melt-quenched amorphous Al$_2$O$_3$–Ta$_2$O$_5$ (76 mol% Al$_2$O$_3$, 24 mol% Ta$_2$O$_5$) by r2SCAN+rVV10 (remark: a learned potential made the glass) -> density 4.848 g/cm3, modulus of elasticity in tension 142.290 GPa, mean cation coordination number 4.880, average bond length 1.858 Å, formation energy -3.155 eV/atom
CrRbCs$_2$O$_4$ (space group C2, no. 5) by r2SCAN+U -> O 2p orbital occupancy per atom 5.0, VBM-referenced center of mass of the occupied O 2p partial DOS -3.86 eV
Sn$_5$Pt$_3$Ca$_2$ (space group Pnma, no. 62) by r²SCAN -> average Bader volume per Ca atom 13.6 Å³, average Bader volume per Pt atom 26.6 Å³, average Bader volume per Sn atom 22.6 Å³
melt-quenched amorphous O$_{62.5}$Al$_{25}$Si$_{12.5}$, chromium at the aluminum position, site-averaged by HSE (remark: this method missed its lab check; a learned potential made the glass; HSE06 spreads holes too much in silica) -> vertical CTL (-1 → 0) vs. VBM 1.84 eV, vertical (Franck–Condon) -1 → 0 transition level below the CBM 3.90 eV
Fe$_5$Gd$_3$O$_{12}$ (space group Ia$\bar{3}$d, no. 230) by r2SCAN+U -> magnitude of the O quadrupole coupling constant 1.99 MHz, max. NQR freq. (O) 0.555 MHz
LaB$_2$O$_4$F (space group Pbca, no. 61) by r²SCAN -> electron effective mass 46.00 m₀
BiGa$_2$Sr$_2$ (space group Cmmm, no. 65), +1% biaxial strain parallel to (001) by MS0 -> DOS near E$_F$ (about ±0.2 eV) 0.535 states/eV per atom
kesterite ZnCu$_2$GeS$_4$ (space group I$\bar{4}$, no. 82), aluminum at the zinc position, defect formation energy minimized over growth conditions by r2SCAN with HSE06 band edges -> charge-state +1 formation energy (E$_F$ at the VB maximum) -0.42 eV
SbP$_3$O$_9$ (space group Cc, no. 9) by r²SCAN (remark: signs depend on the cell's orientation) -> linear electrooptic coefficient r33 (electronic only) -1.00 pm/V, linear electrooptic coefficient r11 (electronic only) 0.10 pm/V, linear electrooptic coefficient r31 (electronic only) 0.27 pm/V, linear electrooptic coefficient r21 (electronic only) 0.09 pm/V, linear electrooptic coefficient r53 (electronic only) 0.25 pm/V, linear electrooptic coefficient r62 (electronic only) 0.08 pm/V
V$_2$Sr$_3$O$_8$ (space group R$\bar{3}$m, no. 166) by evGW0@PBEsol -> computed band gap 6.75 eV; vs measured: band gap = 3.45 eV (powder, 295 K, UV-visible diffuse reflectance)
HfSnS4 (space group P3m1), +3% uniaxial strain along [1-100] by rVV10 -> lowest Γ-point phonon frequency excluding acoustic modes (imaginary reported as negative) 21.17 cm^-1
ZnS (space group P3m1, no. 156), 300 K by r²SCAN -> phonon thermal conductivity 30 W/m·K, lattice thermal conductivity κ$_l$ in the absence of isotopic disorder 33 W/m·K, lattice contribution to the thermal conductivity with 100 nm grains 9.1 W/m·K, phonon thermal diffusivity D$_{ph}$ 16 mm²/s, C$_V$ per unit volume 1.91 MJ/(m³ K), anharmonic linewidth/frequency (heat-capacity-weighted, %) 1.8; vs measured: ZnS (F-43m): thermal conductivity = 27 W/(m K) (300 K)
ZnAg (space group Cm, no. 8) by r²SCAN -> unscreened Drude plasma frequency ħω_p 7.74 eV, smallest principal value of unscreened ħω_p 6.93 eV, localized surface plasmon resonance quality factor −ε$_1$/ε$_2$ at 633 nm 1.1, solar absorptance α$_s$ (opaque) 21 %, fraction of daylight transmitted by a 10-nm-thick film 25 %, width of the hyperbolic region 0.00 eV
K$_2$GeSi$_6$O$_{15}$ (space group Cc, no. 9) by r²SCAN -> ⟨q$_{Bader}$⟩(K) 0.90 e, ⟨q$_{Bader}$⟩(Ge) 2.67 e, ⟨q$_{Bader}$⟩(Si) 3.34 e, ⟨q$_{Bader}$⟩(O) -1.63 e
GaNaCs$_2$F$_6$ (space group Fm$\bar{3}$m, no. 225) by B3LYP -> lowest Γ-point phonon frequency excluding acoustic modes (imaginary reported as negative) 78.66 cm^-1
Bi$_7$Ba$_{10}$Sb$_3$O$_{30}$ (space group P$\bar{1}$, no. 2), fluorine at the oxygen position, 2i, frac. coords. 0.37 0.57 0.12, growth conditions minimizing the defect's E$_{form}$ by r2SCAN with HSE06 band edges (remark: further charges may be stable) -> charge-state -1 formation energy (E$_F$ at the VB maximum) 2.05 eV
cubic Laves phase Co$_2$Ti by r²SCAN -> vibrational Helmholtz free energy at 50 K 37 meV atom⁻¹, vibrational Helmholtz free energy at 100 K 35 meV atom⁻¹, vibrational Helmholtz free energy at 200 K 20 meV atom⁻¹, vibrational Helmholtz free energy at 298 K -5 meV atom⁻¹, vibrational Helmholtz free energy at 600 K -124 meV atom⁻¹, vibrational Helmholtz free energy at 1000 K -340 meV atom⁻¹
Tl$_2$Se (space group P$\bar{3}$m1, no. 164) by r2SCAN+rVV10 -> modulus of rigidity (G) 11 GPa, modulus of elasticity in tension 28 GPa
orthorhombic SrH$_2$(001)/orthorhombic CaH$_2$(100), lattice match 2 by r2SCAN+rVV10 -> interfacial work of separation 0.832 J m-2, minimum interfacial distance 2.34 Å, interfacial dipole shift -1.43 eV
AuCsF$_3$ (space group C2/m, no. 12) by r2SCAN shifted to the HSE06 gap -> computed offset of the absorption onset above the band gap 0.01 eV, threshold energy for direct absorption of 10 per micrometer 2.14 eV, theoretical maximum power conversion efficiency of a 0.5 μm thick solar cell from direct absorption 20.4 %
CaLiP (space group Pnma, no. 62) by r²SCAN -> mean atomic volume 19.0 Å³ per atom
LaHO (space group P4/nmm) by r²SCAN -> La 5d orbital occupancy per atom 1.3, VBM-referenced center of mass of the occupied La 5d partial DOS -2.10 eV, La 4f orbital occupancy per atom 0.2, VBM-referenced center of mass of the occupied La 4f partial DOS -1.28 eV, O 2p orbital occupancy per atom 4.7, VBM-referenced center of mass of the occupied O 2p partial DOS -1.90 eV
Nb2V2N5 (space group I41/a) by r²SCAN -> mean atomic volume 10.3 Å³ per atom
Ge$_2$HfZrO$_6$ (space group Pm, no. 6), 1:1 superlattice by HSE -> average bond length from Hf to its 6 closest atoms 2.098 Å, average bond length from Zr to its 6 closest atoms 2.118 Å
Sr$_3$NaCl$_7$ (space group Cmcm, no. 63) by r2SCAN+rVV10 shifted to the HSE06 gap -> long-wavelength index of refraction 1.65, ε$_∞$ 2.71, refractive index n (λ = 589 nm) 1.67, Δn (long-wavelength limit) 0.007, refractive-index anisotropy at 589 nm 0.008, Abbe number V$_d$ 48
scheelite-type MoBaO$_4$, molybdenum vacancy by HSE -> (+/2+) level relative to the valence band maximum 1.63 eV, (+/2+) level's depth below the conduction band minimum 3.95 eV, (0/+) level relative to the valence band maximum 2.67 eV, (0/+) level's depth below the conduction band minimum 2.91 eV, (-/0) level relative to the valence band maximum 3.94 eV, (-/0) level's depth below the conduction band minimum 1.64 eV
ReTe$_2$Cl$_{12}$ (space group P$\bar{1}$, no. 2) by r2SCAN+rVV10 -> centroid of the Re-projected phonon DOS 134 cm^-1, centroid of the Te-projected phonon DOS 133 cm^-1, centroid of the Cl-projected phonon DOS 176 cm^-1
amorphous Sn79Al21 oxide by r2SCAN with HSE06's shift (remark: a learned potential made the glass) -> computed E$_g$ (Tauc) 2.493 eV, n(633 nm) 1.995
AlAg$_2$BS$_4$ (space group I$\bar{4}$, no. 82), antisite sulfur on the aluminum sublattice, defect formation energy minimized over growth conditions by r2SCAN with HSE06 band edges -> charge-state 0 formation energy (E$_F$ at the VB maximum) 2.25 eV, charge-state -1 formation energy (E$_F$ at the VB maximum) 3.30 eV, charge-state -2 formation energy (E$_F$ at the VB maximum) 5.38 eV, charge-state -3 formation energy (E$_F$ at the VB maximum) 7.45 eV
GaCoCu$_2$ (space group F$\bar{4}$3m, no. 216) by r²SCAN -> unscreened Drude plasma frequency ħω_p 5.31 eV, lowest plasmon frequency 14.86 eV, localized surface plasmon resonance quality factor −ε$_1$/ε$_2$ at 633 nm 0.66, solar absorptance α$_s$ (opaque) 36 %, fraction of daylight transmitted by a 10-nm-thick film 27 %, interband ε$_2$ averaged over 800–2500 nm 30
Ti4NbIr (space group C2/m) by r²SCAN -> ρ × λ (worst axis) 16.7 ×10⁻¹⁶ Ω m²
Na$_5$CrP$_2$O$_8$F$_2$ (space group P$\bar{3}$, no. 147) by r2SCAN+U -> principal EFG component V$_{zz}$ at the Cr site 2.39 ×10²¹ V/m², EFG asymmetry parameter η at the Cr site 0.75, magnitude of the Cr quadrupole coupling constant 8.68 MHz, max. NQR freq. (Cr) 4.73 MHz, principal EFG component V$_{zz}$ at the P site -2.51 ×10²¹ V/m², EFG asymmetry parameter η at the P site 0.97